Simulation summary

r²SCAN gives CaGa2SiO6 (space group P2_1) an energy of formation of -2.59 eV per atom.
r²SCAN gives Li6NiN3 (space group Cmcm) an energy of formation of -0.31 eV per atom.
PET-OMAD-S (machine-learned potential) gives MgCd2S3 (space group I-4m2) an energy of formation of -0.90 eV per atom.
r²SCAN+rVV10 gives KNaSb2O6 (space group I-42m) an energy of formation of -1.76 eV per atom.
r²SCAN gives half-Heusler MgCuSn an energy of formation of -0.19 eV per atom.
r²SCAN+rVV10 predicts that cubic Ca3AsN has an energy of formation of -1.32 eV per atom.
PBEsol gives D022 titanium trialuminide (space group I4/mmm) an energy of formation of -0.41 eV per atom. Experimentally, it has a formation enthalpy of -145.2 kJ/mol (from fcc Al and alpha-Ti).
r²SCAN+U predicts that MoClF2 (space group I41/amd) has an energy of formation of -2.27 eV per atom.
PBE predicts that Li3Sn (space group Fm-3m) has an energy of formation of -0.39 eV per atom.
PET-OMat-S (machine-learned potential) predicts that NbRuN (space group P4/nmm) has an energy of formation of -0.56 eV per atom.
r²SCAN gives YPt2Al2 (space group I4/mmm) an energy of formation of -1.21 eV per atom.
r²SCAN+rVV10 gives Mg3ZnTa2O9 (space group P3c1) an energy of formation of -2.95 eV per atom.
r²SCAN+U predicts that NaNiFeO3 (space group P2_1/m) has an energy of formation of -1.60 eV per atom.
r²SCAN+rVV10 predicts that Bi2Se3 (bismuth selenide) (space group Fddd) has an energy of formation of -0.41 eV per atom. In experiments on Bi2Se3 (tetradymite type, R-3m), the formation enthalpy is -140 kJ/mol (273 K).
r²SCAN predicts that YbMg2 (space group P63/mmc) has an energy of formation of -0.13 eV per atom. Experiment gives it a formation enthalpy of -40.49 kJ/mol (high-temperature drop calorimetry).
r²SCAN+rVV10 gives Cs2NaRhF6 (space group P6_3mc) an energy of formation of -2.69 eV per atom.